Calculated properties

According to DFT-r2SCAN, NaGe₃P₃ in Pmc2₁ has a modulus of rigidity (G) of 20.2 GPa, a Young's modulus of 50.4 GPa, a Poisson's ratio of 0.24, a density ρ of 3.48 g/cm^3, a modulus of hydrostatic compression of 30.1 GPa and a universal elastic anisotropy index of 2.1. According to r²SCAN+U, Sn₇TiPaCr₈As₇O₄₈ in P1 has a modulus of rigidity (G) of 114 GPa and a Young's modulus of 291 GPa. According to DFT-r2SCAN, GaPd₂Dy₂ in C2/c has a modulus of rigidity (G) of 29 GPa and a Young's modulus of 79 GPa. At the DFT-r2SCAN level, perovskite calcium titanate in Pnma shows a modulus of rigidity (G) of 113 GPa and a Young's modulus of 283 GPa. When CaTiO3 (Pnma) is measured, the shear modulus is 104 GPa (perovskite, isotropic aggregate). At the DFT-r2SCAN level, Sc₂Tb₂BaLi₂Te₆ in R3̄m shows a modulus of rigidity (G) of 23 GPa and a Young's modulus of 59 GPa. According to r²SCAN+rVV10, Sn₃MnSe₄ in Cmmm has a modulus of rigidity (G) of 29.9 GPa, a Young's modulus of 76.7 GPa, a Poisson's ratio of 0.28, a density ρ of 6.02 g/cm^3, a modulus of hydrostatic compression of 59.2 GPa and a universal elastic anisotropy index of 1.8. At the DFT-r2SCAN level, MoNb₃ in Fm3̄m shows a modulus of rigidity (G) of 28.2 GPa, a Young's modulus of 80.7 GPa, a Poisson's ratio of 0.43, a density ρ of 9.00 g/cm^3, a modulus of hydrostatic compression of 197 GPa and a universal elastic anisotropy index of 4.3. Measurements on Nb0.75Mo0.25 (alloy, Im-3m) find a bulk modulus of 188.8 GPa (298 K, ultrasonic pulse superposition). According to DFT-r2SCAN, Pt₂ScCa₂ in C2/c has a modulus of rigidity (G) of 20.8 GPa, a Young's modulus of 56.4 GPa, a Poisson's ratio of 0.36, a density ρ of 7.09 g/cm^3, a modulus of hydrostatic compression of 61.4 GPa and a universal elastic anisotropy index of 1.5. At the DFT-r2SCAN level, Al₄Ni₁₅Hf in P4/mmm shows a modulus of rigidity (G) of 100 GPa, a Young's modulus of 258 GPa, a Poisson's ratio of 0.29, a density ρ of 8.58 g/cm^3, a modulus of hydrostatic compression of 201 GPa and a universal elastic anisotropy index of 1.0. According to r²SCAN+U, Pt₂Mn₂O₇ in Fd3̄m has a modulus of rigidity (G) of 91.4 GPa, a Young's modulus of 235 GPa, a Poisson's ratio of 0.29, a density ρ of 8.64 g/cm^3, a modulus of hydrostatic compression of 184 GPa and a universal elastic anisotropy index of 0.24. According to DFT-r2SCAN, GaTlO₂ in Ima2 has a modulus of rigidity (G) of 19 GPa and a Young's modulus of 54 GPa. According to DFT-r2SCAN, PdNi₈Co₂ in C2/m has a modulus of rigidity (G) of 97.8 GPa, a Young's modulus of 255 GPa, a Poisson's ratio of 0.30, a density ρ of 9.54 g/cm^3, a modulus of hydrostatic compression of 216 GPa and a universal elastic anisotropy index of 1.0. According to DFT-r2SCAN, PtK₂RbO₂ in Pnnm has a modulus of rigidity (G) of 13.4 GPa, a Young's modulus of 34.4 GPa, a Poisson's ratio of 0.28, a density ρ of 4.66 g/cm^3, a modulus of hydrostatic compression of 25.4 GPa and a universal elastic anisotropy index of 1.7. At the DFT-r2SCAN level, Zn₂Pd₂Sr in I4/mmm shows a modulus of rigidity (G) of 29.9 GPa, a Young's modulus of 79.8 GPa, a Poisson's ratio of 0.33, a density ρ of 7.27 g/cm^3, a modulus of hydrostatic compression of 78.5 GPa and a universal elastic anisotropy index of 0.10. At the DFT-r2SCAN level, Ru₃Y₂Si₃ in P4/nmm shows a modulus of rigidity (G) of 76 GPa and a Young's modulus of 193 GPa. According to DFT-r2SCAN, K2Ag2GeS4 in Fddd has a modulus of rigidity (G) of 11 GPa and a Young's modulus of 30 GPa. At the DFT-r2SCAN level, B6C in R-3m shows a modulus of rigidity (G) of 170 GPa and a Young's modulus of 406 GPa. According to DFT-r2SCAN, Zn₂AuAg in Fm3̄m has a modulus of rigidity (G) of 26.6 GPa, a Young's modulus of 74.5 GPa, a Poisson's ratio of 0.40, a density ρ of 11.7 g/cm^3, a modulus of hydrostatic compression of 124 GPa and a universal elastic anisotropy index of 8.3. At the r²SCAN+U level, V₃Fe₂AgO₁₂ in P1̄ shows a modulus of rigidity (G) of 32 GPa and a Young's modulus of 85 GPa. According to DFT-r2SCAN, scheelite-type sodium bismuth tungstate in I4̄ has a modulus of rigidity (G) of 31.9 GPa, a Young's modulus of 84.5 GPa, a Poisson's ratio of 0.32, a density ρ of 7.61 g/cm^3, a modulus of hydrostatic compression of 79.0 GPa and a universal elastic anisotropy index of 0.77. At the DFT-r2SCAN level, BaMgP2O7 in P21/c shows a modulus of rigidity (G) of 35 GPa and a Young's modulus of 88 GPa. At the DFT-r2SCAN level, famatinite Ga₃InAs₄ shows a modulus of rigidity (G) of 42 GPa and a Young's modulus of 104 GPa. At the r²SCAN+U level, RuMn₂Sr₆O₁₂ in C2/m shows a modulus of rigidity (G) of 65.7 GPa, a Young's modulus of 169 GPa, a Poisson's ratio of 0.28, a density ρ of 5.48 g/cm^3, a modulus of hydrostatic compression of 131 GPa and a universal elastic anisotropy index of 0.30. According to r²SCAN+rVV10, Sn₂CsCl₅ in I4/mcm has a modulus of rigidity (G) of 10.0 GPa, a Young's modulus of 24.8 GPa, a Poisson's ratio of 0.24, a density ρ of 3.78 g/cm^3, a modulus of hydrostatic compression of 15.3 GPa and a universal elastic anisotropy index of 0.44.